Simulation summary

GaAlN2 (space group P4/mmm), -2% biaxial strain in the (100) plane
functional: PBEsol on HSE06 bands+SOC
electron mobility at 300 K (mean over directions): 1063 cm²/(V s)
electron mobility at 300 K (in the strained plane, on average): 1120 cm²/(V s)
electron mobility at 300 K (normal to the strained plane): 948.5 cm²/(V s)
measured: Al0.5Ga0.5N (alloy, P63mc): electron mobility = 33.6 cm²/(V s) (film, doped, 1.4e+18 carriers per cm³, 295 K, Hall mobility, van der Pauw Hall effect)

cubic LiZrPdIn (space group F$\bar{4}$3m)
functional: PBEsol on HSE06 bands+SOC
electron mobility at 300 K (mean over directions): 103.2 cm²/(V s)
hole mobility at 300 K (mean over directions): 111.5 cm²/(V s)